{"compound": "O5PTa", "space_group": "P4/nmm", "method": "vdW-DF3-opt2", "average volume per atom [Å³/atom]": 12.0, "measured": "O5PTa (P21/c): volume 14.08 Å³/atom (diffraction)"}
{"compound": "Pd4RhZn5", "space_group": "P4/mmm", "system": "+2% [001] uniaxial strain", "method": "DFT-r2SCAN", "average volume per atom [Å³/atom]": 13.9}
{"compound": "CrF6Mg", "space_group": "R-3", "method": "r²SCAN+rVV10", "average volume per atom [Å³/atom]": 11.5, "measured": "volume 12.29 Å³/atom (diffraction)"}
{"compound": "red bronze KMo3O9", "method": "r²SCANh", "average volume per atom [Å³/atom]": 13.7, "measured": "volume 13.59 Å³/atom (diffraction)"}
{"compound": "Ti4C", "space_group": "Pm-3m", "method": "LAK", "average volume per atom [Å³/atom]": 15.5}
{"compound": "FeMn2O6W", "space_group": "P1", "method": "r²SCAN+U", "average volume per atom [Å³/atom]": 11.3}
{"compound": "Bi2Rh", "space_group": "P-1", "method": "r²SCAN+D4", "average volume per atom [Å³/atom]": 25.6, "measured": "Bi2Rh (P21/c): volume 24.14 Å³/atom (diffraction)"}
{"compound": "CSn2Y4", "space_group": "I4/mmm", "method": "DFT-r2SCAN", "average volume per atom [Å³/atom]": 26.1}
{"compound": "Nb4TaW", "space_group": "Cmmm", "method": "HSE12s", "average volume per atom [Å³/atom]": 17.5}
{"compound": "Al3IrLa", "space_group": "I4mm", "method": "DFT-r2SCAN", "average volume per atom [Å³/atom]": 20.2}
{"compound": "Ca2Se4TeZn3", "space_group": "Imm2", "method": "DFT-PBEsol", "average volume per atom [Å³/atom]": 27.8}
{"compound": "B2Mo2Ta", "space_group": "P4/mbm", "system": "+1.6% (001) biaxial strain", "method": "r²SCAN+SOC", "average volume per atom [Å³/atom]": 12.0}